[r2SCAN+rVV10 with HSE06 band edges] α2-Ti3Al (0001) on cubic Si (111) (remark: this method failed a lab check: a barrier's change between two metals on one substrate): n-type Schottky barrier height = 0.431 eV, p-type Schottky barrier height = 0.685 eV
[r2SCAN] SrNiRhP2 (space group I-4m2, #119): C11 = 164 GPa, C12 = 43.2 GPa, C13 = 61.0 GPa, C33 = 98.1 GPa, C44 = 30.1 GPa, C66 = 18.2 GPa
[PET-OMat-S (machine-learned potential)] Ba2Rh2Zn (space group R-3m, #166), -1.6% biaxial strain in the (0001) plane: softest optical mode frequency at q = 0 (negative if unstable) = 26.96 cm^-1
[r2SCAN+U] ZnNpF6·3H2O (space group C2/c, #15): EFG tensor eigenvalue Vzz for Zn = 1.29 ×10²¹ V/m², quadrupole asymmetry parameter for zinc = 0.63, size of the Zn NMR quadrupolar coupling CQ = 3.82 MHz, highest NQR transition frequency for Zn = 1.07 MHz
[r2SCAN+D3(BJ)] Ti3Te2 (space group I4/mmm, #139), atomically thin sheet, 3 layers: mean NN distance = 2.805 angstrom, distance between the outermost atomic planes = 23.21 angstrom, mean interlayer spacing ⟨d⟩ = 8.773 angstrom
[r2SCAN] Na2Cr2As2H (space group I4/mmm, #139): chromium 3d density of states at the Fermi energy per eV per chromium atom = 0.25, arsenic 4s density of states at the Fermi energy per eV per arsenic atom = 0.001, arsenic 4p density of states at the Fermi energy per eV per arsenic atom = 0.070, hydrogen 1s density of states at the Fermi energy per eV per hydrogen atom = 0.057
[rVV10] diindium pentatelluride (space group C2/m, #12), +0.75% uniaxial strain along [010]: softest optical mode frequency at q = 0 (negative if unstable) = 33.08 cm^-1
[r2SCAN] AcGaNpO6 (space group P312, #149): local magnetic moment on Np = 1.03 μ_B, local magnetic moment on O = -0.04 μ_B
[r2SCAN+rVV10] InPSeS3 (space group P1, #1): electron effective mass mn* (density of states) = 1.2 mₑ, conduction-band effective DOS at 300 K = 3.4e+19 cm^-3, energy distance from the lowest conduction band to the next = 0.48 eV, mh = 0.89 mₑ, effective hole mass for density of states calculations = 0.87 mₑ, effective valence band density of states (300 K) = 2e+19 cm^-3
[r2SCAN with spin–orbit coupling] Na4MgGe2S6 (space group C2): valence-band spin-splitting energy = 12 meV, spin splitting ΔCB = 2 meV
[r2SCAN] Nb3Rh4In (space group Pmma, #51): enthalpy of formation = -0.44 eV per atom
[HSE06] Cs2Hg3Se4 (space group Ibam, #72): calculated direct gap Eg^dir = 2.26 eV, calculated band gap including spin-orbit coupling = 2.19 eV, calculated min. direct gap (incl. SOC) = 2.19 eV; vs experiment: band gap 2.1 eV
[PBEsol] Ba2ScRuO6 (space group Fm-3m, #225) (remark: not the ground state; without LO-TO splitting): highest Γ-point phonon frequency = 754 cm^-1
[r2SCAN+DMFT at 600 K with a fixed double counting, paramagnetic, with an assumed rate for phonons] Mn3Co4Si (space group I4/mmm, #139), double counting: fixed, bands: r2scan, kelvin: 600: ρ_DMFT(600 K) = 171 μΩ cm, thermoelectric power calculated within DMFT at 600 K = 10.8 μV K⁻¹
[BEEF-vdW] Ba3PtO4 (space group I4/mmm), -0.5% biaxial strain in the (001) plane (remark: without LO-TO splitting): highest Γ-point phonon frequency = 594 cm^-1
[r2SCAN] ZrPtSn (space group P63mc, #186): ⟨q_Bader⟩(Zr) = 1.66 e, ⟨q_Bader⟩(Pt) = -1.71 e, ⟨q_Bader⟩(Sn) = 0.05 e
[r2SCAN] Nb2VIn (space group P4/mmm, #123): plasma frequency ωp = 3.85 eV, RMS Fermi velocity = 4.45 ×10⁵ m/s, ρ0λ product = 15.4 ×10⁻¹⁶ Ω m², lowest plasma frequency ωp = 2.55 eV, Drude plasma energy (maximum over directions) = 4.36 eV, figure of merit ρλ along the optimal transport axis = 12.3 ×10⁻¹⁶ Ω m²
[r2SCAN] BaYCuTe3 (space group Cmcm, #63), Te-site As (As(Te)) (6-fold site), 1 in 18 (remark: doubtful): ΔE_sub = 1.44 eV
[HSE06 with spin–orbit coupling] α-zinc pyrovanadate, p-type conduction: thermoelectric power at 300 K and a carrier density of 1e+18 cm⁻³ = 636 μV K⁻¹, thermoelectric power at 300 K and a carrier density of 1e+19 cm⁻³ = 438 μV K⁻¹, thermoelectric power at 300 K and a carrier density of 1e+20 cm⁻³ = 244 μV K⁻¹, thermoelectric power at 300 K and a carrier density of 1e+21 cm⁻³ = 87 μV K⁻¹
[PBEsol] Ti2NbIn (space group P4/mmm, #123): B0 = 121 GPa
[r2SCAN] YAl7N8 (space group Cm, #8), neutral Y vacancy (V(Y)), Y-rich: formation energy = 7.46 eV
[r2SCAN] (110)-oriented Na14LiBa14N6 surface (space group Fm-3m, #225), terminated by half a plane of Na, with 2 Ba, half a plane of Na, 2 Ba, half a plane of Na and 2 N beneath: direction-averaged surface stress (tensile positive) = 0.1 N/m
[r2SCAN+rVV10] LiYMg18Se20 (space group P3m1), (0001) surface: γ_surf = 0.32 J m⁻²
[r2SCAN] Li4Pd2TlGe (space group P-4m2, #115): EFG tensor eigenvalue Vzz for Ge = 2.27 ×10²¹ V/m², quadrupole asymmetry parameter for germanium = 0.00, size of the Ge NMR quadrupolar coupling CQ = 10.8 MHz, highest NQR transition frequency for Ge = 1.80 MHz
[Boltzmann equation in r2SCAN] ringwoodite (magnesium orthosilicate): relative coherence contribution to the lattice thermal conductivity at 300 K (r2SCAN) = 1.95 %, κL,max/κL,min at 300 K (r2SCAN, BTE) = 1.00, κ_lat along the lowest-conductivity axis (T = 300 K, BTE, r²SCAN) = 33.37 W/mK, mean phonon Γ/ω (r2SCAN, 300 K) = 0.8 %, isotropic average of the lattice thermal conductivity tensor at 300 K (Boltzmann transport, r2SCAN meta-GGA) = 33.37 W/mK; vs experiment: Mg2SiO4 (forsterite, Pnma): thermal conductivity 3 W/(m K) (ceramic, 298 K)
[HSE12s] Ti2CuGe (space group P4/mmm, #123): mean atomic volume = 14.8 Å3/atom
[r2SCAN] Sr2MgIn2N4 (space group P21/c, #14): mean atomic volume = 16.4 Å3/atom
[r2SCAN] Na2BaPa2O7 (space group I4/mmm, #139): electron effective mass mn* (density of states) = 12 mₑ, conduction-band effective DOS at 300 K = 1.1e+21 cm^-3, energy distance from the lowest conduction band to the next = 0.00 eV, mh = 1.5 mₑ, effective hole mass for density of states calculations = 3.1 mₑ, effective valence band density of states (300 K) = 1.4e+20 cm^-3
[r2SCAN+U] K4U3NpO12 (space group Im-3m): U spin moment magnitude (with SOC) = 0.85 μ_B, Np spin moment magnitude (with SOC) = 1.68 μ_B
[HSE06] CuSe2Br (space group P21/c, #14): calculated direct gap Eg^dir = 1.69 eV, calculated band gap including spin-orbit coupling = 1.61 eV
[r2SCAN] Y4SnGe2 (space group I-42d): elastic shear modulus = 41.7 GPa, Young's modulus = 104 GPa, negative ratio of transverse to axial strain = 0.24, ρ = 5.63 g/cc, bulk modulus of elasticity = 67.7 GPa, universal anisotropy index A^U = 0.36
[r2SCAN] IrGe (space group Pnma): Drude plasma frequency = 5.1 eV, Fermi-surface rms of the electron group velocity = 0.55 ×10⁶ m/s, N_↑(EF) + N_↓(EF) = 0.52 per eV per atom, λ = 0.82, λtr = 0.82, median phonon energy weighted by α_tr²F(ω)/ω = 8.5 meV; vs experiment: electron–phonon coupling constant 0.78 (polycrystal, by McMillan's formula, McMillan formula from measured Tc and calorimetric Debye temperature)